α-sodium monouranate, strained +4.5% in shear between [100] and [010] / HSE06 / calculated lowest direct bandgap 3.884 eV
Al$_2$NiO$_6$Te [C2/c, No. 15] / r2SCAN+U shifted to the HSE06 gap / direct optical absorption onset E$_{onset}$ at 1 μm⁻¹ 3.98 eV / calculated absorption onset relative to the band gap 0.08 eV / direct optical absorption onset E$_{onset}$ at 10 μm⁻¹ 5.05 eV / optical absorption coefficient for vertical transitions at a wavelength of 589 nm 0.00 per μm / maximum theoretical PV efficiency for a 0.5-micrometer-thick absorber (direct absorption only) 0.0 %
Fe$_5$O$_8$ [C2/m, No. 12], temperature: 600 K / r2SCAN+U / lattice heat conductivity 3.4 W/mK / isotopically pure lattice thermal conductivity 3.4 W/mK / lattice thermal conductivity at a grain size of 100 nm 2.9 W/mK / thermal diffusivity of the lattice 0.95 mm²/s / isochoric heat capacity Cv 3.56 MJ/(m³ K) / mode-heat-capacity-weighted average anharmonic linewidth as a percentage of frequency 5.6
Pd8InAl2 [C2/m] / PET-OMat-S (machine-learned potential) / E$_f$ -0.60 eV per atom
Na2Tl2PtO6 [C2/m] / r2SCAN shifted to the HSE06 gap / calculated absorption onset relative to the band gap 0.61 eV / direct optical absorption onset E$_{onset}$ at 10 μm⁻¹ 3.36 eV / optical absorption coefficient for vertical transitions at a wavelength of 589 nm 0.00 per μm / maximum theoretical PV efficiency for a 0.5-micrometer-thick absorber (direct absorption only) 5.6 %
Au$_3$LaTe$_3$ [R$\bar{3}$, No. 148] / r2SCAN+rVV10 / average Bader volume of La 22.0 Å³ / average Bader volume of Au 27.0 Å³ / average Bader volume of Te 32.6 Å³
orthorhombic YF$_3$(010) with a hexagonal Mo$_2$GaC(10$\bar{1}$0) overlayer / r2SCAN+rVV10 / shortest nearest-neighbour distance across the interface 2.26 Å / interfacial dipole shift 0.76 eV
Ba2MnSnO6 [Fm-3m] / r2SCAN+U / Mn quadrupolar coupling magnitude 0.086 MHz / highest Mn NQR frequency 0.026 MHz / EFG tensor eigenvalue V$_{zz}$ for Sn 0.021 ×10²¹ V/m² / η$_Q$(Sn) 0.00 / EFG tensor eigenvalue V$_{zz}$ for O 12.8 ×10²¹ V/m² / η$_Q$(O) 0.00
LuPO$_4$ (lutetium orthophosphate) [I4$_1$/a, No. 88], Mg dopant on a Lu site, substituted fraction x = 1/4 / HISS / calculated largest E$_g$ near the Fermi energy 8.027 eV / calculated electronic gap between occupied and empty levels 0.543 eV / total spin moment m$_s$ of the cell 1 μB / largest atomic spin magnetic moment 0.224 μB; vs lab value: undoped LuPO4 (I41/amd): band gap = 8.27 eV (approximate)
As$_2$K$_2$Ni [Cmcm, No. 63] / r2SCAN+rVV10 / K 3p PDOS per atom integrated over occupied states 6.0 / centre of gravity of the occupied K 3p states with respect to the top of the valence band -15.33 eV / Ni 3d PDOS per atom integrated over occupied states 8.9 / centre of gravity of the occupied Ni 3d states with respect to the top of the valence band -1.55 eV / As 4s PDOS per atom integrated over occupied states 1.7 / centre of gravity of the occupied As 4s states with respect to the top of the valence band -11.04 eV
Na3PuCl8 [P2] / r2SCAN+U / average Bader volume of Na 9.6 Å³ / average Bader volume of Pu 18.1 Å³ / average Bader volume of Cl 35.6 Å³
Cu$_2$Pt$_3$ [R$\bar{3}$m, No. 166] / PBEsol / bulk modulus 238 GPa
Pd3Ag5Au2 [P-1] / r2SCAN / Fermi-level DOS projected onto Pd 4d orbitals (per eV per Pd atom) 0.32 / Fermi-level DOS projected onto Ag 4d orbitals (per eV per Ag atom) 0.043 / Fermi-level DOS projected onto Au 5d orbitals (per eV per Au atom) 0.080
La3Au4Si2 [C2/m] / r2SCAN / calculated band gap with SOC 0.00 eV
monoclinic hafnium dioxide [P2$_1$/c, No. 14], Si–Ti complex (Si$_{\mathrm{Hf}}$–Ti$_{\mathrm{Hf}}$) / PBE0 (remark: the host may rearrange around Si_Hf–Ti_Hf(+2)) / trap level E$_t$ − E$_v$ (+1/+2) 0.70 eV
I$_6$NaRbV [P312, No. 149] / r2SCAN+U+rVV10 / Rb 4p PDOS per atom integrated over occupied states 6.0 / centre of gravity of the occupied Rb 4p states with respect to the top of the valence band -9.98 eV / V 3d PDOS per atom integrated over occupied states 3.5 / centre of gravity of the occupied V 3d states with respect to the top of the valence band -2.10 eV / I 5p PDOS per atom integrated over occupied states 5.4 / centre of gravity of the occupied I 5p states with respect to the top of the valence band -1.32 eV
Ir$_2$LaTa$_2$ [I4/mmm, No. 139], Ni dopant on an Ir site, x_Ni = 25% / revTPSS / density of electronic states g(E) within roughly 0.4 eV on either side of the Fermi level 0.782 states/eV per atom
zincblende gallium(III) nitride / DD-r2SCANH / calculated largest E$_g$ near the Fermi energy 3.495 eV / calculated electronic gap between occupied and empty levels 3.495 eV; vs lab value: band gap = 3.3 eV (zincblende, 0 K, direct)
BaMg2Zn [R3m] / MACE-MPA-0 (machine-learned potential) / single-crystal elastic constant C44 14.88 GPa / Poisson's ratio (Voigt–Reuss–Hill average) 0.264 / isotropic aggregate V$_P$ 3.529 km/s / isotropic aggregate V$_S$ 1.997 km/s / Debye temperature Θ$_D$ from the average sound velocity 209.4 K
Nb$_4$NiZr$_4$ [I4/mmm, No. 139] / PET-OMat-S (machine-learned potential) (remark: doubtful: the cell and its end members may not have kept one structure) / ΔE$_{mix}$ vs. I4/mmm Zr$_8$Ni and I4/mmm Nb$_8$Ni 123.4 meV per atom
AuInMg$_2$Se$_4$ [I$\bar{4}$2m, No. 121] / HSE06 / high-frequency relative permittivity 6.14 / refractive index 2.48 / birefringence Δn 0.097 / below-gap reflectance 0.181 / electronic dipole polarizability 32.0 Å³ per formula unit
Au2HgSiSe2Te2 [Fmm2] / PET-MAD-S 1.6 (machine-learned potential) / atomic volume 28.2 Å³ per atom
C$_{15}$H$_{14}$N$_2$O [P2$_1$, No. 4] / r2SCAN+rVV10 / average Bader volume of C 10.3 Å³ / average Bader volume of H 6.3 Å³ / average Bader volume of O 17.3 Å³ / average Bader volume of N 14.1 Å³
Hf$_2$IrRh [Pmmn, No. 59] / r2SCAN / intensity reflection coefficient at 450 nm 41 % / intensity reflection coefficient at 550 nm 45 % / intensity reflection coefficient at 633 nm 51 % / intensity reflection coefficient at 650 nm 52 %
Ba$_2$LaO$_6$Sb [R$\bar{3}$, No. 148], negative charge carriers (e⁻) / r2SCAN+SOC / Seebeck coefficient at 900 K and a carrier concentration of 1e+18 cm⁻³ -704 μV K⁻¹ / Seebeck coefficient at 900 K and a carrier concentration of 1e+19 cm⁻³ -506 μV K⁻¹ / Seebeck coefficient at 900 K and a carrier concentration of 1e+20 cm⁻³ -310 μV K⁻¹ / Seebeck coefficient at 900 K and a carrier concentration of 1e+21 cm⁻³ -130 μV K⁻¹
Ta3N5 [Cmcm] / r2SCAN / E$_f$ -1.27 eV per atom; vs lab value: formation enthalpy = -849.8 kJ/mol (powder, high-temperature oxide melt drop solution calorimetry)
AuInMg [P$\bar{6}$2m, No. 189] / r2SCAN / density of states at the Fermi level with spin-orbit coupling 0.38 per eV per atom
Ti3Si5C8 [Pm], B substituting for Si (site 4 of 5), 1 in 10 / HSE06 / calculated largest E$_g$ near the Fermi energy 1.172 eV / calculated electronic gap between occupied and empty levels 1.172 eV / total spin moment m$_s$ of the cell 1 μB / largest atomic spin magnetic moment 0.429 μB
Pr$_2$Zn$_{17}$ [P6$_3$/mmc, No. 194] / r2SCAN / bulk resistivity times mean free path along the axis where the product is largest 23.4 ×10⁻¹⁶ Ω m²
CdGeSr [Pnma, No. 62] / r2SCAN+SOC (remark: The undoped crystal's own electrons and holes change the coefficient by 10 μV/K or more up to 10²⁰ per cm³ at 300 K, up to 10²⁰ at 600 K and up to 10²¹ at 900 K, and the second set's often at heavier doping and lower temperature too. Those values, of which some even have their sign reversed, hang on the overlap, and on giving electrons and holes the same relaxation time. r2SCAN can close a real gap. HSE06 gives these bands no gap) / ratio of a-axis electrical conductivity to relaxation time at room temperature without doping 13 ×10¹⁸ per Ω m s / ratio of a-axis electrical conductivity to relaxation time at 600 K without doping 15 ×10¹⁸ per Ω m s / ratio of a-axis electrical conductivity to relaxation time at 900 K without doping 18 ×10¹⁸ per Ω m s / b-axis electrical conductivity per relaxation time σ/τ of the undoped material at room temperature 21 ×10¹⁸ per Ω m s / b-axis electrical conductivity per relaxation time σ/τ of the undoped material at 600 K 26 ×10¹⁸ per Ω m s / b-axis electrical conductivity per relaxation time σ/τ of the undoped material at 900 K 33 ×10¹⁸ per Ω m s
AuSbSn [F$\bar{4}$3m, No. 216] / vdW-DF-cx (remark: without LO-TO splitting) / top zone-centre optical mode 100 cm^-1
HSCl7 [P-1] / HSE06 / calculated smallest direct gap 3.42 eV / calculated band gap with SOC 3.38 eV